Calculated properties

compound; space group; system; method; remark; result; measured
Zr2HfS5Se; P3m1; -; LDA; -; formation energy from the elements -1.65 eV/atom; -
SiO2; P4122; -; r2SCAN; -; magnetic moment per atom 0.00 μ_B/atom; -
FrCuO; Cmcm; (100) surface, 6.1 Å film; HISS+SOC; -; theoretical minimum direct band gap 1.944 eV; -
intermetallic LuPdSn; P-62m; -; r2SCAN; metallic, and in good metals electrons carry most of the heat; "Pugh ratio (K/G) 3.79; longitudinal speed of sound 3.65 km s⁻¹; shear wave velocity 1.61 km s⁻¹; average elastic wave velocity vm 1.82 km s⁻¹; T_Debye 197 K; minimum phonon thermal conductivity 0.51 W/(m·K)"; -
FeCo3; Imma; -; r²SCAN + spin-orbit coupling; -; spin magnetization 2.24 T; -
barium lanthanum chromium oxide (BaLa2CrO5); Immm; -; HSE06; -; maximum absolute site-projected moment within Cr spheres 2.95 Bohr magnetons; -
tetradymite Bi2Te2S; -; +2.25% shear strain between [1-100] and [0001]; GW (G0W0@HSE06); -; theoretical minimum direct band gap 0.763 eV; unstrained Bi2Te2S (R-3m): band gap = 0.22 eV (polycrystal, from the Seebeck coefficient against temperature)
open-framework Si (Si24); -; lithium interstitial; HSE06; -; "transition level ε(1+/0) measured from the VBM 1.00 eV; transition level ε(1+/0) measured down from the CBM 0.03 eV"; Si (Fd-3m): defect level below the conduction band = 0.03 eV (single crystal, for Li, donor, interstitial), defect level below the conduction band = 0.034 eV (for Li, donor, interstitial)
HgMnSe4C4N4; I-4; -; r2SCAN; -; "energy above the ground-state hull 329 meV atom⁻¹; cohesive energy 4.39 eV/atom; mass per unit volume 3.54 g/cm^3; E_form (SOC) 0.142 eV/atom"; -
intermetallic Ti2Ta; P6/mmm; -; r2SCAN; -; interband ε2 averaged over 800–2500 nm 36; -
Mg7Si8O24; C2/m; -; r2SCAN; -; "mass per unit volume 2.86 g/cm^3; E_hull (compound itself excluded from the hull) 50 meV atom⁻¹; cohesive energy 5.95 eV/atom"; -
hafnium selenide (Hf3Se4); C2/m; -; SCAN+rVV10; doubtful: it includes the strain energy of another functional's geometry; formation energy from the elements -1.30 eV/atom; -
Na2Ni(SeO4)2·2H2O; P-1; -; r²SCAN+U; -; "energy above the ground-state hull 0.0 meV atom⁻¹; mass per unit volume 3.51 g/cm^3"; -
GaSbO3; Cc; -; r2SCAN; -; formation energy from the elements -1.68 eV/atom; -
Ca3Ag2Au; Cmmm; -; r2SCAN; -; DOS at EF 0.76 per eV per atom; -
Pd12Sn3Bi; P4/mmm; -; r2SCAN; -; "L* (CIELAB colour) 85; CIE 1976 a* coordinate 0.00; CIE b* 2; chroma (C*ab) 2"; -
Zn4S2SeTe; Pm; sulfur-site chlorine (site 1 of 2), under -2.4% of biaxial strain in the (001) plane ({10-10} on the underlying hexagonal axes), 1 in 8; N12; doubtful: it includes the strain energy of another functional's geometry; substitution energy 1.32 eV; -
TiSi2/AlSb(001) stack; -; -; r²SCAN with HSE06 band edges; "this method failed a lab check: a barrier's change between two contacts on one III–V crystal; this method failed a lab check: a barrier's change between two nitrides or other such compounds on Si or Ge"; "n-type SBH 0.83 eV; p-type SBH 0.74 eV"; -
terbium cobalt germanide (Tb3Co2Ge4); C2/m; -; r2SCAN; -; "elastic stiffness constant C11 154 GPa; elastic stiffness constant C12 84.9 GPa; elastic stiffness constant C13 42.8 GPa; elastic stiffness constant C22 189 GPa; elastic stiffness constant C23 39.3 GPa; elastic stiffness constant C33 211 GPa"; -
oldhamite (CaS); -; sulfur-site phosphorus, in the growth that favours it most; r²SCAN with HSE06 band edges; -; "E_f(q = +3, EF = E_VBM) 0.17 eV; E_f(q = +2, EF = E_VBM) 0.61 eV; E_f(q = +1, EF = E_VBM) 0.73 eV; E_f(q = 0, EF = E_VBM) 1.29 eV; E_f(q = -1, EF = E_VBM) 2.72 eV"; -
zirconium titanium silicide (ZrTiSi4); P-1; +4.5% shear strain between [100] and [010]; N12-SX; -; theoretical Eg 0.00 eV; -
NiGa(BO3)2; P-1; at 600 K; r²SCAN+U; -; "cubic-to-harmonic force ratio in percent at classical thermal displacements 19; 4ph percentage of the scattering rate of heat-carrying modes 6; coherence contribution to lattice thermal conductivity in percent 9"; -
Cs3OBr; P63/mmc; -; HSE06; -; theoretical Eg 3.01 eV; -
ZrV2N3; P4/nmm; -; r2SCAN; -; formation energy from the elements -1.31 eV/atom; -